Crystal; Space group; Functional; Result; observed
LaCo2Al9; P6/mmm; r2SCAN, harmonic, at constant volume; harmonic heat capacity CV at 298 K (r2SCAN) 263 J/(mol K); -
Pd₃Cu₂Ag₃; Immm, no. 71; r²SCAN; "formation energy relative to the convex hull 36 meV/atom; cohesive energy 3.65 eV atom⁻¹; electronic density of states at the Fermi level N(EF) 0.23 per eV per atom; γ_band 4.24 mJ/(mol K²); ρ 10.74 g/cc"; -
MgNiZn; Cmcm; r2SCAN, quasi-harmonic to first order, at constant pressure, with the electrons' part, if any; heat capacity at constant pressure at 300 K (r2SCAN) 72.3 J/(mol K); -
MgHfO₃; R-3, no. 148; r²SCAN; "vibrational contribution to the entropy at 50 K 5.0 J/(mol K); vibrational contribution to the entropy at 100 K 19.0 J/(mol K); vibrational contribution to the entropy at 200 K 56.0 J/(mol K); vibrational contribution to the entropy at 298 K 89.5 J/(mol K); vibrational contribution to the entropy at 600 K 164.5 J/(mol K); vibrational contribution to the entropy at 1000 K 225.0 J/(mol K)"; -
Zr₅CoZn₄; P4/mmm, no. 123; r²SCAN; "formation energy relative to the convex hull 10 meV/atom; cohesive energy 4.22 eV atom⁻¹; electronic density of states at the Fermi level N(EF) 0.48 per eV per atom; γ_band 11.4 mJ/(mol K²); ρ 7.16 g/cc"; -
β-Sr2SiO4; P21/c; r2SCAN, harmonic; "edge wavenumber ratio ν_high/ν_low for the first gap in the r2SCAN lattice vibration spectrum (1 in the absence of a gap) 1.06; phonon zero-point energy computed with the r2SCAN functional 69.6 meV/atom; phonon entropy at 298 K calculated with r2SCAN 152.6 J/(mol K)"; standard entropy 153.1 J/(mol K) (298.15 K, evaluated compilation)
AgMnVO₄; Pnma, no. 62; r2SCAN+U; "vibrational contribution to the entropy at 50 K 19.6 J/(mol K); vibrational contribution to the entropy at 100 K 56.0 J/(mol K); vibrational contribution to the entropy at 200 K 122.5 J/(mol K); vibrational contribution to the entropy at 298 K 173.6 J/(mol K); vibrational contribution to the entropy at 600 K 279.3 J/(mol K); vibrational contribution to the entropy at 1000 K 364.7 J/(mol K)"; -
NbCu; P4/nmm, no. 129; PBEsol+DMFT; electronic heat capacity coefficient 6.022 mJ/(mol K²); -
YNi2Al9; I41/amd; r²SCAN; "formation energy relative to the convex hull 81 meV/atom; cohesive energy 4.18 eV atom⁻¹; electronic density of states at the Fermi level N(EF) 0.44 per eV per atom; γ_band 12.5 mJ/(mol K²); ρ 3.96 g/cc"; -
SrMnCoAs₂; F222, no. 22; PBEsol+DMFT; electronic heat capacity coefficient 16.680 mJ/(mol K²); -
Sc₂Hf₃N₄; P-3m1, no. 164; r²SCAN; "formation energy relative to the convex hull 11 meV/atom; cohesive energy 7.03 eV atom⁻¹; electronic density of states at the Fermi level N(EF) 0.34 per eV per atom; γ_band 7.20 mJ/(mol K²); ρ 9.84 g/cc; DFT+SOC formation energy -1.886 eV atom⁻¹"; -
Zr3Co2Ir; Cmmm; r²SCAN; "formation energy relative to the convex hull 0.0 meV/atom; cohesive energy 6.15 eV atom⁻¹; electronic density of states at the Fermi level N(EF) 0.60 per eV per atom; γ_band 8.52 mJ/(mol K²); ρ 9.47 g/cc; DFT+SOC formation energy -0.545 eV atom⁻¹"; -